* CdPb4S5 (space group Immm), on the lattice of MgPb4S5: r²SCAN theoretical E$_{g}$^dir 1.051 eV
* SiS (space group Cmc21), +3% biaxial strain in the (010) plane: r2SCAN+D3(BJ) (remark: doubtful: the gap is so narrow that the bands may be crossed or inverted) theoretical E$_{g}$^dir 0.188 eV
* HfSi3C4 (space group R3m): rev-vdW-DF2 theoretical E$_{g}$^dir 1.385 eV
* rhombohedral Sb2Te3 (space group R-3m), +2.4% shear strain between [11-20] and [0001]: HSE06+D3(BJ) theoretical E$_{g}$^dir 0.166 eV, energy difference ΔE with respect to the unstrained lattice 2.327 meV/atom, shearing stress (τ) 0.894 GPa
* orthorhombic BaCu$_{2}$TiS$_{4}$ (space group I222): r²SCAN theoretical E$_{g}$^dir 0.888 eV
* triclinic C$_{9}$H$_{8}$BrNO$_{2}$ (space group P$\bar{1}$), at 6 GPa: PBEsol+D3(BJ) theoretical E$_{g}$^dir 1.436 eV
* rhombohedral SnZrO$_{3}$ (space group R$\bar{3}$), 2D form, 1 layer: HSE06 theoretical E$_{g}$^dir 4.423 eV
* monoclinic C$_{10}$H$_{6}$Ga$_{2}$F$_{4}$N$_{4}$ (space group C2/m): HSE06+D3 theoretical E$_{g}$^dir 4.928 eV
* trigonal Zr$_{5}$SSe$_{9}$ (space group P3m1), -1% biaxial strain in the (0001) plane: TASK theoretical E$_{g}$^dir 1.544 eV
* rhombohedral potassium tantalate (KTaO$_{3}$) (space group R$\bar{3}$): LDA theoretical E$_{g}$^dir 4.659 eV; vs measured: KTaO3 (Pm-3m): smallest direct gap 4.15 eV (295 K, spectroscopic ellipsometry)
* monoclinic AuAgC$_{4}$N$_{4}$ (space group P2/c): HSE06 theoretical E$_{g}$^dir 4.024 eV
* tetragonal CsAuSe$_{2}$ (space group P4/mbm): GW (G₀W₀@r2SCAN) theoretical E$_{g}$^dir 2.619 eV
* (001) tetragonal HgP$_{2}$ surface (space group P4$_{3}$2$_{1}$2), 19.6 Å film: HSE06 theoretical E$_{g}$^dir 2.131 eV
* hexagonal sodium arsenide (Na$_{3}$As) (space group P6$_{3}$/mmc): GW (G₀W₀@PBE) theoretical E$_{g}$^dir 0.682 eV
* hexagonal boron nitride, at 2 GPa: HSE06 theoretical E$_{g}$^dir 5.863 eV; vs measured: BN (hexagonal (layered), P63/mmc): smallest direct gap 6.42 eV (film, 300 K, photocurrent excitation spectroscopy)
* trigonal Zr$_{2}$PtS$_{6}$ (space group P$\bar{3}$1m): mBJ theoretical E$_{g}$^dir 1.915 eV
* tetragonal CuAuAl$_{2}$S$_{4}$ (space group I$\bar{4}$), at 2 GPa: GW (G₀W₀@r2SCAN) theoretical E$_{g}$^dir 2.292 eV
* α-vanadium pentoxide (space group Pmmn): HSE06 (remark: doubtful: it relaxed to a cell whose proportions differ from the given one's by over 8%) theoretical E$_{g}$^dir 4.067 eV; vs measured: smallest direct gap 2.3 eV (powder, diffuse reflectance)
* Pb6S5Te (space group C2/m), (010) surface, 12.8 Å film: HSE06 theoretical E$_{g}$^dir 1.754 eV
* GeSi6C (space group R3m), (11-20) surface, 3.7 Å film: HSE06 theoretical E$_{g}$^dir 1.297 eV
* trigonal arsenic sulfoiodide (AsSI) (space group P3m1): GW (G₀W₀@r2SCAN) theoretical E$_{g}$^dir 2.129 eV
* C10H6In2F4N4 (space group C2/m): r2SCAN+D3(BJ) theoretical E$_{g}$^dir 3.513 eV
* rhombohedral strontium indate (SrIn$_{2}$O$_{4}$) (space group R$\bar{3}$m), on the lattice of SrBi2O4: r2SCAN+D3(BJ) theoretical E$_{g}$^dir 1.033 eV; vs measured: unstrained SrIn2O4 (tunnel structure, Pnma): band gap 3.6 eV
* Sr3Sc2O6 (space group I4/mmm), +6.75% shear strain between [100] and [001]: GW (G₀W₀@r2SCAN) theoretical E$_{g}$^dir 4.105 eV